Simulation summary

According to TM, LaPt3B (P4mm) has a volume of 16 Å³/atom.

According to r2SCAN, Cu4GaSn (Cmcm) has a volume of 14 Å³/atom.

According to r2SCAN, CaY2Co (P4/mmm) has a volume of 28 Å³/atom.

At the r2SCAN+rVV10 level, NiTa₄Te₄ (Pbam) shows a volume of 26 Å³/atom.

According to PBE+U, Fe₂Ni₃O₈V (R3̄m) has a volume of 11 Å³/atom.

At the r2SCAN level, AuGaO₂ (P6₃/mmc) shows a volume of 12 Å³/atom.

According to r2SCAN+D3(BJ), BaIr (R3̄m) (at 8 GPa) has a volume of 25 Å³/atom.

At the HSEsol level, YCo3B2 (P6/mmm) (at 5 GPa) shows a volume of 10 Å³/atom. In the lab, YCo3B2 (P6/mmm) at ambient pressure shows a volume of 11.11 Å³/atom (diffraction).

According to HISS, Al₂N₅Sc₂Y (R3m) (-1.5% biaxial strain in the (0001) plane) has a volume of 10 Å³/atom.

According to r2SCAN+rVV10, Br₈Ga₂KPa (P2/m) has a volume of 37 Å³/atom.

According to PBEsol, CN₃Nb₂Ta₂ (Amm2) has a volume of 11 Å³/atom.

At the r2SCAN level, HIO₃ (P2₁2₁2₁) shows a volume of 13 Å³/atom. As measured, it has a volume of 12.59 Å³/atom (diffraction).

According to r2SCAN, N₂SiYb (P2₁/c) has a volume of 13 Å³/atom.

According to r2SCAN+U+rVV10, Li₂Co(CO₃)₂·4H₂O (C2/c) has a volume of 8 Å³/atom.

At the PBEsol level, YCu2As2 (P-3m1) shows a volume of 18 Å³/atom.

According to r2SCAN, Cu₂SbSn (P6̄m2) has a volume of 19 Å³/atom.

According to r2SCAN, Co2Si-type GeSr₂ has a volume of 34 Å³/atom. In the lab, it shows a volume of 33.67 Å³/atom (diffraction).

At the PBEsol level, FeSi-type RuSi (+1% uniaxial strain along [110]) shows a volume of 13 Å³/atom.

According to r2SCAN, Bi₂SeTe₂ (Immm) has a volume of 35 Å³/atom.

At the r2SCAN level, Ag₂O₇Ta₂ (Fd3̄m) shows a volume of 13 Å³/atom.

At the r2SCAN level, HfO₃Zn (R3̄c) shows a volume of 12 Å³/atom.

According to PBEsol, PbGe3Te4 (Pm) has a volume of 28 Å³/atom.

At the r2SCAN+SOC level, CaGaLaSn (Amm2) shows a volume of 29 Å³/atom.

At the WC level, ZnPdCu2 (P4/mmm) shows a volume of 13 Å³/atom.